crystal & space group & case & theory & result & measured \\
\hline
Al$_{2}$La$_{2}$Ge & #63 & - & SOGGA & density of states within about 0.4 eV of the Fermi level 0.671 states/eV per atom & - \\
CsCl-type InRh & - & Zr dopant on an In site, doped with 3.7% zirconium & GGA-PBEsol & density of states within about 0.4 eV of the Fermi level 0.520 states/eV per atom & - \\
Ti3VO8 & Immm & -0.75% biaxial strain in the (100) plane & GGA-PBEsol & density of states within about 0.4 eV of the Fermi level 0.304 states/eV per atom; spin polarisation near the Fermi level 80.26 %; largest spin moment on one atom 0.837 μB; energy relative to the unstrained cell 1.541 meV/atom; mean in-plane stress, positive in tension -2.847 GPa & - \\
Pt$_{3}$TiS$_{6}$Te$_{2}$ & #156 & - & DFT-LDA & density of states within about 0.4 eV of the Fermi level 0.693 states/eV per atom; largest spin moment on one atom 0.000 μB & - \\
ordered In$_{0.5}$Ga$_{0.5}$Al$_{2}$NAs$_{2}$ & #12 & - & GGA-PBEsol & density of states within about 0.4 eV of the Fermi level 0.224 states/eV per atom & - \\
Sn$_{3}$Si$_{5}$C$_{3}$Ge$_{5}$ & #6 & neutral C antisite on the Ge site (site 2 of 5), supercell of 32 atoms & HSE06 hybrid DFT & density of states within about 0.4 eV of the Fermi level 0.069 states/eV per atom & - \\
Cu$_{4}$O$_{3}$ & #141 & - & r2SCAN meta-GGA & density of states within about 0.4 eV of the Fermi level 0.172 states/eV per atom; spin polarisation near the Fermi level -7.52 %; largest spin moment on one atom 0.627 μB & ordered moment 0.46 μB (single crystal, for Cu, single-crystal neutron diffraction) \\
Zn$_{3}$Au$_{5}$PdMg$_{3}$ & #44 & uniaxially strained by +1.5% along [100] & HSE06 hybrid DFT & density of states within about 0.4 eV of the Fermi level 0.228 states/eV per atom; energy relative to the unstrained cell 1.159 meV/atom; uniaxial stress, positive in tension 0.919 GPa & - \\